[r2SCAN meta-GGA] La5Co2Cu2 (space group Ima2): Neel temperature = 19 K, mean field temperature = 44 K, Curie Weiss temperature = 20 K, magnon bandwidth = 98 meV
[r2SCAN meta-GGA] TiW3 (space group Immm): colour CIELAB (L*) = 80, colour CIELAB (a*) = 1, colour CIELAB (b*) = 3, colour CIELAB (C*) = 3
[DFT-LDA] LaScO3 (space group R3c), on the lattice of YScO3: theoretical band gap = 4.16 eV; vs lab value: unstrained LaScO3 (Pnma): band gap = 6.0 eV (onset of optical conductivity)
[r2SCAN meta-GGA] CuInSeS (space group I212121), neutral indium-site vacancy, In-rich: unrelaxed formation energy = 3.32 eV
[HSE06 hybrid DFT] C8HF7N2 (space group P32): theoretical band gap = 4.23 eV
[mBEEF] Ga2Al3P3As2 (space group Imm2): volume = 21.4 Å³/atom
[r2SCAN meta-GGA] Rh9Ir2Cu (space group P4/mmm): absorption of a small sphere in water (400 to 700 nm) = 6.9 μm²/μm³, absorption of a small sphere in water (700 to 1350 nm) = 1.5 μm²/μm³
[r2SCAN meta-GGA] La3Ta2N6 (space group I4/mmm): mean Bader basin volume (La) = 19.2 Å³, mean Bader basin volume (Ta) = 11.7 Å³, mean Bader basin volume (N) = 14.4 Å³
[r2SCAN meta-GGA] NaPdPS4 (space group I4/mcm), at 300 K: median speed (heat carriers along the worst direction) = 1.6 km/s, median lifetime (heat carriers along the worst direction) = 6.7 ps
[r2SCAN+rVV10] CoPtNiAl3 (space group P4/mmm), lithium atom occupying a nickel lattice site, 1 in 8: substitution energy = 1.05 eV
[r2SCAN+rVV10] Cd2Ge2As3P (space group C2), at 600 K: frequency below which heat is carried (50%) = 27 cm-1, frequency below which heat is carried (90%) = 92 cm-1
[r2SCAN meta-GGA] Ti6Sn2O (space group I4/mmm): states at the Fermi level = 0.70 per eV per atom
[HSE06 hybrid DFT] Pt2Ni (space group I4/mmm): theoretical band gap = 0.00 eV
[r2SCAN+rVV10] Sr6P3N (space group R-3), at 300 K: frequency below which heat is carried in 100 nm grains (50%) = 42 cm-1, frequency below which heat is carried in 100 nm grains (90%) = 104 cm-1
[r2SCAN meta-GGA] HfSnO4 (space group P2/c): energy of formation = -2.81 eV/atom
[r2SCAN meta-GGA] CoCuSb (space group P4/nmm): Curie temperature = 553 K, mean field temperature = 796 K, Curie Weiss temperature = 796 K, magnon bandwidth = 555 meV
[DFT (PBEsol)] Ti6PdAu (space group Pm-3): bulk modulus = 152 GPa
[DFT (PBEsol)] GaAlAs2 (space group P3m1): volume = 22.8 Å³/atom
[r2SCAN meta-GGA] BaPdAl (space group Pbcm): electrons per atom (filled shells, Ba 5p) = 5.9, band centre from the Fermi level (filled shells, Ba 5p) = -14.19 eV, electrons per atom (filled shells, Pd 4d) = 9.4, band centre from the Fermi level (filled shells, Pd 4d) = -3.40 eV, electrons per atom (filled shells, Al 3p) = 2.5, band centre from the Fermi level (filled shells, Al 3p) = -2.55 eV
[optB88-vdW] germanium(II) selenide (space group P63/mmc), +1.2% biaxial strain in the (10-10) plane: theoretical band gap = 0.00 eV; vs lab value: unstrained GeSe (orthorhombic, Pnma): band gap = 1.16 eV
[r2SCAN meta-GGA] Ta4W3Ru (space group Pmmm): states at the Fermi level = 0.40 per eV per atom
[HSE06 hybrid DFT] 4H-carborundum, vacancy–titanium complex (V_Si–Ti_Si) (remark: Ti_Si–v_Si(+1) can rearrange into a lower defect; Ti_Si–v_Si can rearrange into a lower defect): net spin moment (charge +1) = 1 μB
[r2SCAN meta-GGA] monoclinic gallium sesquioxide, self-trapped hole (STH): trapping energy = 0.67 eV, level above valence band = 1.88 eV, distortion energy = 1.21 eV, hopping barrier = 0.07 eV
[r2SCAN meta-GGA] La2Pd4InAl3 (space group C222), neutral antisite aluminum on the lanthanum sublattice, 30-atom cell: density of states within about 0.4 eV of the Fermi level = 0.568 states/eV per atom